formula & space group & system & theory & cell volume per atom [A^3/atom] & expt. \\
\hline
ReGaSi & P3212 & - & DFT (r2SCAN) & 13.6 & - \\
CaCuO2 & P4/mmm & +2% biaxial strain in the (100) plane & DFT (PBE) & 12.5 & - \\
InAlSb2 & P-4m2 & - & LAK & 33.9 & - \\
Si1 Ta2 & I4/mcm & ε$_{biax}$ = +1% in the (110) plane & DFT (PBE) & 16.5 & - \\
BaMoO4 & Pnma & no spin & hybrid DFT (HSE06) & 17.5 & BaMoO4 (I41/a): volume 16.67 Å³/atom (298 K, diffraction) \\
O2 Ti1 & P3$_1$21 & - & DFT (PBE) & 20.1 & O2 Ti1 (P42/mnm): volume 10.40 Å³/atom (diffraction) \\
Au1 Po1 Rb1 & P6$_3$/mmc & - & DFT (r2SCAN) & 36.3 & - \\
As4 Ga3 In1 & P$\bar{4}$m2 & - & LAK & 25.4 & - \\